A15 Nb₃Ir / PET-OMAD-S (machine-learned potential) / softest optical mode frequency at q = 0 (negative if unstable) 107.5 cm⁻¹ / directionally averaged linear coefficient of thermal expansion (CTE) at room temperature 6.402 ppm/°C / macroscopic Grüneisen parameter at room temperature 1.665 / isobaric heat capacity Cp at room temperature 96.56 J/(mol K) / third-law entropy at 298.15 K 142.92 J/(mol K)
InGa3P4 (P-4m2) / PET-OMAD-S (machine-learned potential) / softest optical mode frequency at q = 0 (negative if unstable) 60.70 cm⁻¹ / directionally averaged linear coefficient of thermal expansion (CTE) at room temperature 5.051 ppm/°C / macroscopic Grüneisen parameter at room temperature 0.652 / isobaric heat capacity Cp at room temperature 177.92 J/(mol K) / third-law entropy at 298.15 K 229.12 J/(mol K)
Co2TiGa (Fm-3m) / r2SCAN, harmonic / band-edge frequency ratio f_upper/f_lower of the first phononic bandgap calculated with r2SCAN (1 if no gap exists) 1.03 / zero-point energy (r2SCAN) 40.5 meV/atom / vibrational entropy S_vib at 298 K (r2SCAN) 103.6 J/(mol K)
YThSbTe (P4/mmm) / r2SCAN, harmonic, at constant volume / r²SCAN-calculated harmonic lattice heat capacity Cv at 298 K 97.2 J/(mol K)
ScOs2Sb (Fm-3m), element: Sb / PBEsol, harmonic / upper bound over lower bound of the lowest phononic bandgap from DFT-PBEsol (taken as 1 without a gap) 1.44 / harmonic ZPVE at the GGA-PBEsol level 32.6 meV/atom / vibrational entropy at 298 K (PBEsol) 128.0 J/(mol K) / vibrational heat capacity at 298 K from PBEsol harmonic phonon calculations 93.2 J/(mol K) / mean vibration frequency ⟨ω⟩ of antimony atoms with the PBEsol functional 166 cm⁻¹ / Sb RMS thermal displacement per Cartesian direction at 298 K from PBEsol 0.056 Å
w-boron nitride (BN) / PET-OMAD-S (machine-learned potential) / softest optical mode frequency at q = 0 (negative if unstable) 446.4 cm⁻¹ / directionally averaged linear coefficient of thermal expansion (CTE) at room temperature 1.853 ppm/°C / linear thermal expansion coefficient perpendicular to the c axis at room temperature 1.589 ppm/°C / CTE ∥ c at room temperature 2.379 ppm/°C / macroscopic Grüneisen parameter at room temperature 0.843 / isobaric heat capacity Cp at room temperature 17.064 J/(mol K) [measured: linear thermal expansion coefficient = 2.7 10⁻⁶/K (wurtzite (w-BN)), linear thermal expansion coefficient = 2.3 10⁻⁶/K (wurtzite, in the basal plane, 300 K), linear thermal expansion coefficient = 2.7 10⁻⁶/K (wurtzite, along c, 300 K), heat capacity = 16.51 J/(mol K) (w-BN (wurtzite), 300 K)]
CsCl-type CuBe / PET-MAD corrected by r2SCAN, by thermodynamic integration / melting temperature Tm 1312 K / heat of fusion by a potential corrected by DFT 33.8 kJ/mol / solid-to-liquid volume change predicted by a DFT-corrected ML potential 5.5 %
TaB (tantalum monoboride) (I4₁/amd) / PBEsol, quasi-harmonic to first order, at constant pressure / Cp at room temperature (PBEsol) 38.2 J/(mol K) [measured: TaB (CrB type, Cmcm): heat capacity = 47.34 J/(mol K)]
stannite-type copper zinc germanium selenide (Cu2ZnGeSe4) / PET-OMAD-S (machine-learned potential) / softest optical mode frequency at q = 0 (negative if unstable) 62.66 cm⁻¹ / directionally averaged linear coefficient of thermal expansion (CTE) at room temperature 7.367 ppm/°C / macroscopic Grüneisen parameter at room temperature 0.804 / isobaric heat capacity Cp at room temperature 190.40 J/(mol K) / third-law entropy at 298.15 K 296.56 J/(mol K)
Sc4Ni3PdSb4 (P-43m) / PET-OMAD-S (machine-learned potential) / directionally averaged linear coefficient of thermal expansion (CTE) at room temperature 10.19 ppm/°C / macroscopic Grüneisen parameter at room temperature 1.564 / isobaric heat capacity Cp at room temperature 285.1 J/(mol K) / third-law entropy at 298.15 K 381.1 J/(mol K)
KSiB₅ (Pnma) / a learned potential, harmonic, on a structure that the potential relaxed and DFT didn't / upper edge divided by lower edge of the lowest-frequency gap in the phonon spectrum computed with a machine-learning force field (1 without a gap) 1.04 / EZP (ML potential) 99.7 meV/atom / vibrational entropy at 298 K by a learned potential 90.3 J/(mol K)
rock-salt lead selenide (PbSe) (Fm3̄m), P = 8 GPa / PBE / isobaric heat capacity Cp at room temperature 49.40 J/(mol K) / third-law entropy at 298.15 K 92.66 J/(mol K) [measured: PbSe (Fm-3m) at ambient pressure: heat capacity = 50.2 J/(mol K) (298.15 K, evaluated compilation); PbSe (clausthalite, Fm-3m) at ambient pressure: standard entropy = 24.48 cal/(mol K) (298 K)]
half-Heusler TiPtGe, P = 6 GPa / PET-OMAD-S (machine-learned potential) / softest optical mode frequency at q = 0 (negative if unstable) 213.6 cm⁻¹ / directionally averaged linear coefficient of thermal expansion (CTE) at room temperature 6.739 ppm/°C / macroscopic Grüneisen parameter at room temperature 1.680 / isobaric heat capacity Cp at room temperature 69.45 J/(mol K) / third-law entropy at 298.15 K 89.25 J/(mol K)
SrAlSiH (P3m1) / PET-OMAD-S (machine-learned potential) / softest optical mode frequency at q = 0 (negative if unstable) 157.6 cm⁻¹ / directionally averaged linear coefficient of thermal expansion (CTE) at room temperature 15.64 ppm/°C / linear thermal expansion coefficient perpendicular to the c axis at room temperature 6.051 ppm/°C / CTE ∥ c at room temperature 34.83 ppm/°C / macroscopic Grüneisen parameter at room temperature 1.333 / isobaric heat capacity Cp at room temperature 74.72 J/(mol K)
KBa₂SbO (P4/mmm) / PET-OMAD, quasi-harmonic to first order, at constant pressure (on a structure that the potential relaxed and DFT didn't) / Cp at room temperature (MLIP) 130.0 J/(mol K)
Rb₄BaSrAg₂ (P3m1) / a learned potential, harmonic, on a structure that the potential relaxed and DFT didn't / upper edge divided by lower edge of the lowest-frequency gap in the phonon spectrum computed with a machine-learning force field (1 without a gap) 1.07 / EZP (ML potential) 11.1 meV/atom / vibrational entropy at 298 K by a learned potential 480.8 J/(mol K)
ScMgPd (P6̄2m) / a learned potential, harmonic, on a structure that the potential relaxed and DFT didn't / upper edge divided by lower edge of the lowest-frequency gap in the phonon spectrum computed with a machine-learning force field (1 without a gap) 1.23 / EZP (ML potential) 30.7 meV/atom / vibrational entropy at 298 K by a learned potential 104.1 J/(mol K)
TiO(OH)2 (Cm) / r2SCAN+rVV10, harmonic / band-edge frequency ratio f_upper/f_lower of the first phononic bandgap calculated with r2SCAN (1 if no gap exists) 1.07 / zero-point energy (r2SCAN) 149.1 meV/atom / vibrational entropy S_vib at 298 K (r2SCAN) 77.4 J/(mol K)
ZrV2H3 (Cc), element: H / a learned potential, harmonic, on a structure that the potential relaxed and DFT didn't / upper edge divided by lower edge of the lowest-frequency gap in the phonon spectrum computed with a machine-learning force field (1 without a gap) 3.65 / EZP (ML potential) 141.0 meV/atom / vibrational entropy at 298 K by a learned potential 87.0 J/(mol K) / average vibrational frequency of H from a machine-learning potential 1308 cm⁻¹ / one-dimensional root-mean-square displacement of hydrogen at 298 K (MLIP) 0.128 Å
SrSb₂O₆ (strontium metaantimonate) (P6₃/mcm) / PBEsol, harmonic / upper bound over lower bound of the lowest phononic bandgap from DFT-PBEsol (taken as 1 without a gap) 1.27 / harmonic ZPVE at the GGA-PBEsol level 67.5 meV/atom / vibrational entropy at 298 K (PBEsol) 179.1 J/(mol K) / vibrational heat capacity at 298 K from PBEsol harmonic phonon calculations 169.2 J/(mol K)
Pd3AuTl2Se (P4/nmm) / a learned potential, harmonic, at constant volume, on a structure that the potential relaxed and DFT didn't / harmonic heat capacity at 298 K by a learned potential 170.8 J/(mol K)
Y₂O₃ (yttrium oxide) (R3̄c) / PBEsol, harmonic / upper bound over lower bound of the lowest phononic bandgap from DFT-PBEsol (taken as 1 without a gap) 1 / harmonic ZPVE at the GGA-PBEsol level 57.1 meV/atom / vibrational entropy at 298 K (PBEsol) 104.5 J/(mol K) [measured: Y2O3 (cubic, Ia-3): standard entropy = 99 J/(mol K) (298 K)]
PbS (lead sulfide) (Pnma) / a learned potential, harmonic, on a structure that the potential relaxed and DFT didn't / upper edge divided by lower edge of the lowest-frequency gap in the phonon spectrum computed with a machine-learning force field (1 without a gap) 1.16 / EZP (ML potential) 24.3 meV/atom / vibrational entropy at 298 K by a learned potential 85.2 J/(mol K) [measured: PbS (cubic, Fm-3m): standard entropy = 91.3 J/(mol K) (298 K)]
cubic perovskite potassium zinc fluoride (KZnF3) / PBE / softest optical mode frequency at q = 0 (negative if unstable) 115.4 cm⁻¹ / directionally averaged linear coefficient of thermal expansion (CTE) at room temperature 16.30 ppm/°C / macroscopic Grüneisen parameter at room temperature 1.296 / isobaric heat capacity Cp at room temperature 116.25 J/(mol K) / third-law entropy at 298.15 K 155.45 J/(mol K) [measured: linear thermal expansion coefficient = 15 10⁻⁶/K (295 K, X-ray diffraction)]
akimotoite (MgSiO3) (R-3) / PET-OMAD-S (machine-learned potential) / directionally averaged linear coefficient of thermal expansion (CTE) at room temperature 6.787 ppm/°C / linear thermal expansion coefficient perpendicular to the c axis at room temperature 6.202 ppm/°C / CTE ∥ c at room temperature 7.959 ppm/°C / macroscopic Grüneisen parameter at room temperature 1.311 / isobaric heat capacity Cp at room temperature 81.00 J/(mol K) / third-law entropy at 298.15 K 55.30 J/(mol K) [measured: linear thermal expansion coefficient = 8.13 10⁻⁶/K (298 to 876 K, X-ray cell volumes), linear thermal expansion coefficient = 10 10⁻⁶/K (ilmenite, along c, 298 to 876 K), heat capacity = 78 J/(mol K) (ilmenite, 300 K), standard entropy = 54.013 J/(mol K) (akimotoite, 298 K); MgSiO3 (enstatite, Pbca): Grüneisen parameter = 1.23 (300 K)]
WC-type niobium nitride (NbN) / PET-OMAD-S (machine-learned potential) / softest optical mode frequency at q = 0 (negative if unstable) 506.3 cm⁻¹ / directionally averaged linear coefficient of thermal expansion (CTE) at room temperature 5.480 ppm/°C / linear thermal expansion coefficient perpendicular to the c axis at room temperature 6.366 ppm/°C / CTE ∥ c at room temperature 3.709 ppm/°C / macroscopic Grüneisen parameter at room temperature 1.654 / isobaric heat capacity Cp at room temperature 37.90 J/(mol K) [measured: NbN (phase not stated): linear thermal expansion coefficient = 10.1 10⁻⁶/K (293 to 543 K), heat capacity = 38.99 J/(mol K) (298.15 K)]
tetragonal Fe2B (I4/mcm), double counting: fixed, kelvin: 600 / PBEsol+DMFT at 600 K with a fixed double counting, paramagnetic / charge gap of the paramagnetic DMFT solution 0.0 eV / mass enhancement m*/m from DFT+DMFT 2.5 / Sommerfeld constant per formula unit calculated within DMFT 46.1 mJ/(mol K²) / long-time local moment from DMFT 1.1 μB / DMFT instantaneous local magnetic moment 2.03 μB [measured: Fe2B (I4/mcm): band gap = 0 eV (a metal, no gap), Sommerfeld coefficient = 10.641 mJ/(mol K²)]
Sn₃STe₂ (P3̄m1) / PET-OMAD-S (machine-learned potential) / third-law entropy at 298.15 K 290.16 J/(mol K)
Nd₂MgPtO₆ (P2₁/c) / r2SCAN, quasi-harmonic to first order, at constant pressure, with the electrons' part, if any / CP (r²SCAN, T = 300 K) 198 J/(mol K)
Li₂CdCl₄ (C2) / a learned potential, harmonic, at constant volume, on a structure that the potential relaxed and DFT didn't / harmonic heat capacity at 298 K by a learned potential 161.7 J/(mol K)
BeCrO₄ (beryllium chromate) (I4̄), element: O / r2SCAN, harmonic / band-edge frequency ratio f_upper/f_lower of the first phononic bandgap calculated with r2SCAN (1 if no gap exists) 1.05 / zero-point energy (r2SCAN) 91.0 meV/atom / vibrational entropy S_vib at 298 K (r2SCAN) 102.0 J/(mol K) / r2SCAN O-projected mean phonon frequency ⟨ω⟩ 465 cm⁻¹ / mean force constant of O (r2SCAN) 308 N/m
Cu2BeSiS4 (I-42m) / r2SCAN, quasi-harmonic to first order, at constant pressure, with the electrons' part, if any / CP (r²SCAN, T = 300 K) 169.6 J/(mol K)